Calculated properties

- PbBr2 in Pnnm, temperature: 300: self-consistent phonons (a learned potential corrected by PBEsol, on DFT's structure as the potential relaxed it when warm) phonon entropy Sph (300 K, SCPH, PBEsol-corrected machine-learning force field) 167.1 J/(mol K), dynamical stabilization temperature (SCPH, PBEsol-corrected potential) 0.0 K [lab value: PbBr2 (Pnma): standard entropy 161.5 J/(mol K) (298.15 K, evaluated compilation)]
- ThOSe in P4/nmm, #129, temperature: 300: self-consistent phonons (a learned potential corrected by PBEsol, on DFT's structure as the potential relaxed it when warm) phonon entropy Sph (300 K, SCPH, PBEsol-corrected machine-learning force field) 90.6 J/(mol K), dynamical stabilization temperature (SCPH, PBEsol-corrected potential) 0.0 K [lab value: standard entropy 93.5 J/(mol K) (PbFCl type, 298.15 K, calorimetry)]
- LuLiO2 in Pnma, #62, temperature: 300: self-consistent phonons (a learned potential corrected by PBEsol, on DFT's structure as the potential relaxed it when warm) phonon entropy Sph (300 K, SCPH, PBEsol-corrected machine-learning force field) 79.6 J/(mol K), dynamical stabilization temperature (SCPH, PBEsol-corrected potential) 0.0 K
- C14 Laves phase ScTc2 in P63/mmc, temperature: 300: self-consistent phonons (a learned potential corrected by PBEsol, on DFT's structure as the potential relaxed it when warm) phonon entropy Sph (300 K, SCPH, PBEsol-corrected machine-learning force field) 94.2 J/(mol K), dynamical stabilization temperature (SCPH, PBEsol-corrected potential) 0.0 K
- AlNbTa6 in I212121, #24, temperature: 300: self-consistent phonons (a learned potential corrected by PBEsol, on DFT's structure as the potential relaxed it when warm) phonon entropy Sph (300 K, SCPH, PBEsol-corrected machine-learning force field) 289.6 J/(mol K), dynamical stabilization temperature (SCPH, PBEsol-corrected potential) 0.0 K
- SnPb2 in P-3m1, #164, temperature: 300: self-consistent phonons (a learned potential corrected by PBEsol, on DFT's structure as the potential relaxed it when warm) phonon entropy Sph (300 K, SCPH, PBEsol-corrected machine-learning force field) 179.4 J/(mol K), dynamical stabilization temperature (SCPH, PBEsol-corrected potential) 0.0 K
- NiAcO3 in Pm-3m, #221, temperature: 300: self-consistent phonons (a learned potential corrected by PBEsol, on DFT's structure as the potential relaxed it when warm) phonon entropy Sph (300 K, SCPH, PBEsol-corrected machine-learning force field) 117.0 J/(mol K), dynamical stabilization temperature (SCPH, PBEsol-corrected potential) 0.0 K